HSE06 run on Th₂O₃Se (P4/nmm) finished: calculated minimum direct band gap = 2.07 eV
r²SCAN run on BaSc₂Ti₃Ru₄ (P4/nmm), (001) face finished: surface energy per unit area = 0.35 J/m^2
r²SCAN run on cubic perovskite CaCoH₃ finished: maximum local moment m_max = 1.41 μB, μ_0M_s = 0.00 T, energy gain of the FM state over the most stable alternative spin configuration = -329 meV per magnetic atom
PET-OMat-S (machine-learned potential) run on MgCuAsBr (P4/mmm) finished: C11 = 45.11 GPa, C12 = 80.02 GPa, C13 = 32.26 GPa, C33 = 132.4 GPa, C44 = 20.82 GPa
PBEsol run on LiScIrGe (F-43m) finished: average volume per atom = 14.8 Å3/atom
r²SCAN run on Rh2MnAl (Fm-3m) finished: heat of formation = -0.85 eV atom⁻¹
PBE run on Mg2Ni3P (R-3m) finished: total magnetic moment per atom = 0.00 μB per atom
PBE run on L21 Cu₂HfAl finished: heat of formation = -0.33 eV atom⁻¹
VASP (PBE, half hole) run on HO–Si(NH)–O–Si(O)–OCH₃ dimer under +2% strain finished: N 1s XPS peak shift = -1.56 eV, Si 2p binding energy shift of the right atom = 1.96 eV
r²SCAN run on MgSn(BO₃)₂ (R-3c) finished: mass per unit volume = 4.40 g/cm3, energy relative to competing phases = 48 meV/atom, crystal binding energy relative to isolated atoms = 5.91 eV atom⁻¹
PET-OMAD-S (machine-learned potential) run on BaMg₂BiAs (C2/m) finished: shear modulus (VRH average) = 26.59 GPa, Hill-averaged Young's modulus = 64.89 GPa, highest Gamma-point phonon wavenumber of the calculated cell = 270.1 cm^-1, mixing energy relative to BaMg₂Bi₂ and BaMg₂As₂ in the P-3m1 structure = 20.96 meV/atom, isotropic Poisson ratio (VRH) = 0.220, speed of sound (longitudinal, polycrystalline) = 3.762 km s⁻¹
PBEsol run on ScMoC2 (P63/mmc) finished: heat of formation = -0.45 eV atom⁻¹
PBE+D3 run on zinc-blende gallium arsenide, under 1.5 GPa finished: average volume per atom = 22.7 Å3/atom; vs observed: GaAs (F-43m) at ambient pressure: volume = 22.59 Å³/atom (diffraction)
r²SCAN run on Ti₃C₂F (P-4m2), As atom occupying a C lattice site, substituted fraction x = 1/8 finished: energy of substitution = 0.68 eV
PET-OMAD-S (machine-learned potential) run on CdZnS2 (P-4m2) finished: shear modulus (VRH average) = 23.91 GPa, Hill-averaged Young's modulus = 64.17 GPa, C11 = 105.6 GPa, C12 = 36.73 GPa, C13 = 58.64 GPa, C33 = 90.11 GPa
PBEsol run on zinc-blende InSb (F-43m), at 4 GPa finished: speed of sound (longitudinal, polycrystalline) = 3.815 km s⁻¹, S-wave velocity of the polycrystalline material = 1.842 km s⁻¹, elastic Debye temperature θD = 194.0 K; vs observed: InSb (F-43m) at ambient pressure: longitudinal speed of sound = 3.8 km/s, transverse speed of sound = 1.91 km/s (293 K); InSb (zincblende, F-43m) at ambient pressure: Debye temperature = 200 K (from elastic constants)
r²SCAN run on Bi2TiO5 (Cmc21), temperature: 300 finished: r2SCAN Boltzmann-transport lattice thermal conductivity κl along the best-conducting direction at 300 K = 1.65 W/mK, lattice thermal conductivity along the least conductive direction at 300 K (BTE, r2SCAN) = 1.10 W/mK, ratio of largest to smallest principal lattice thermal conductivity at 300 K from the phonon Boltzmann equation at the r²SCAN level = 1.51, isotope-pure κph at T = 300 K, averaged over directions (BTE, r2SCAN) = 1.35 W/mK
r²SCANh run on Li4ZnO3 (Cm) finished: calculated Eg = 4.50 eV
PBEsol run on hcp Zn (P63/mmc) finished: bulk resistivity at room temperature = 5.4 μΩ cm; vs observed: resistivity = 5.9 μΩ cm (polycrystal, 293 K, handbook value)
r²SCAN run on ferroelectric LiNbO3 (R3c), -3% uniaxial strain along [1-100], other dimensions held finished: low-frequency dielectric constant = 32.7; vs observed: unstrained LiNbO3 (R3c): static permittivity = 28 (single crystal, along polar axis)
r²SCAN run on PbYCuS₃ (Cmcm) finished: electronic dielectric constant = 8.72
HSE06 run on RbB₂F₇ (P-1) finished: calculated minimum direct band gap = 10.59 eV
r²SCAN run on AuCu3-type YIn₃ finished: N(E) within ~0.2 eV of EF = 0.420 states/eV per atom, Fermi velocity averaged over the Fermi surface = 7.553 10⁵ m/s
PBEsol run on Ba₂NbTiO₆ (P4/mmm) finished: average volume per atom = 13.2 Å3/atom